{"compound": "Lu₅Ge₃", "space_group": "P6₃/mcm", "method": "DFT-LDA", "enthalpy of formation [eV atom⁻¹]": -0.83, "experimental value": "formation enthalpy = -744.8 kJ/mol (298.15 K)"}
{"compound": "ordered Hg₀.₅Cd₀.₅Te", "space_group": "R-3m", "method": "r²SCAN+rVV10", "enthalpy of formation [eV atom⁻¹]": -0.21}